First-principles data

Measurements on C9H6O2 (P-1) find a volume of 10.64 Å³/atom (293 K, diffraction). With r2SCAN+rVV10, we obtain for C9H6O2 (P-1, No. 2) a volume per atom of 9.7 Å³/atom.
With r²SCAN, we obtain for CuEuLaO4 (I4mm, No. 107) a ΔE_hull of 5 meV per atom, a cohesion energy of 5.72 eV per atom and a mass density of 7.29 g/cm3.